When Rb2AgTaTe4 (Fddd) is calculated with r²SCAN+rVV10, the mass density is 5.32 g/cm^3 and the cohesive energy (E$_{coh}$) is 3.63 eV per atom.
We ran r²SCAN+D3(BJ)-ATM on monoclinic Li$_{3}$Ag$_{2}$AuF$_{6}$ (C2/m, #12) and found that its electron band mass is 1.19 m_e.
We ran PET-OMat-S (machine-learned potential) on tetragonal ordered In$_{0.25}$Ga$_{0.75}$P$_{0.5}$Sb$_{0.5}$ (P-4m2, #115) and found that its wavenumber of the lowest-lying optical phonon at the Brillouin zone centre (negative if imaginary) is 49.14 1/cm.
We ran DFT (r2SCAN) on tetragonal MgTa$_{2}$O$_{6}$ (P4$_{2}$/mnm, #136) and found that its n-type DOS effective mass is 4.7 m_e, its effective density of states at the conduction band edge at 300 K is 2.6e+20 cm⁻³, its energy difference between the first and second conduction bands is 0.40 eV, its effective mass (holes) is 2.0 m_e, its density of states effective mass of holes is 2.0 m_e and its effective valence band density of states (300 K) is 7e+19 cm⁻³.
When cubic InTe (Fm-3m, #225) is calculated with PBEsol + spin-orbit coupling, the energy below which phonons contribute half of the electrical resistivity at 77 K is 8.7 meV.
We ran r²SCAN+U shifted to the HSE06 gap on monoclinic NaCr$_{2}$Cl$_{6}$ (C2/m, #12) and found that its calculated absorption onset energy minus bandgap is 0.14 eV, its optical absorption edge at 10 μm⁻¹ (direct transitions only) is 0.57 eV, its optical absorption coefficient for vertical transitions at a wavelength of 589 nm is 0.00 per μm and its ideal solar conversion efficiency of a 0.5 micron thick PV cell without phonon-assisted absorption is 3.7 %.
We ran r²SCAN+rVV10 on the 237Np Mössbauer spectrum of tetragonal K$_{2}$BaNp$_{2}$S$_{7}$ (I4/mmm, #139) and found that its neptunium isomer shift referenced to NpAl$_{2}$ is -22 mm/s.
We ran DFT (r2SCAN) on HfNiP (P-6m2) and found that its V$_{zz}$(Hf) is 2.27 ×10²¹ V/m², its asymmetry parameter η of the Hf EFG tensor is 0.00, its size of the Hf NMR quadrupolar coupling C$_{Q}$ is 185 MHz, its highest nuclear quadrupole resonance frequency of hafnium is 39.6 MHz, its V$_{zz}$(Ni) is -0.96 ×10²¹ V/m² and its asymmetry parameter η of the Ni EFG tensor is 0.00.
When Pd2HgLiF8 (C2/m, monoclinic) is calculated with r²SCAN shifted to the HSE06 gap, the calculated absorption onset energy minus bandgap is 0.00 eV, the optical absorption edge at 10 μm⁻¹ (direct transitions only) is 0.49 eV and the ideal solar conversion efficiency of a 0.5 micron thick PV cell without phonon-assisted absorption is 11.3 %.
Experiment gives unstrained ScVO4 (I41/amd) an optical gap of 3.49 eV (77 K, lowest band of the luminescence excitation spectrum). We ran hybrid DFT (HSE06) on scheelite-type ScVO$_{4}$ (+0.75% biaxial strain parallel to (001)) and found that its calculated minimum direct band gap is 3.958 eV.
We ran r²SCAN+U on BaV(PO4)2 (C2/m) (at 300 K) and found that its κ$_{ph}$ is 2.5 W/m-K, its lattice thermal conductivity without isotope scattering is 2.5 W/m-K, its polycrystalline lattice thermal conductivity (100 nm grain size) is 2.2 W/m-K, its lattice thermal diffusivity (D$_{lat}$) is 1.2 mm²/s, its C$_{V}$ per unit volume is 2.03 MJ/(m³ K) and its heat-capacity-weighted anharmonic linewidth (% of frequency) is 3.4.
We ran r²SCAN with HSE06 band edges on a Sc$_{\mathrm{i}}$ center in orthorhombic LaScO$_{3}$ and found that its number of singly occupied orbitals in the +3 charge state is 0.00, its number of singly occupied orbitals in the +2 charge state is 1, its number of singly occupied orbitals in the +1 charge state is 0.00, its number of singly occupied orbitals in the 0 charge state is 1 and its number of singly occupied orbitals in the -1 charge state is 0.00.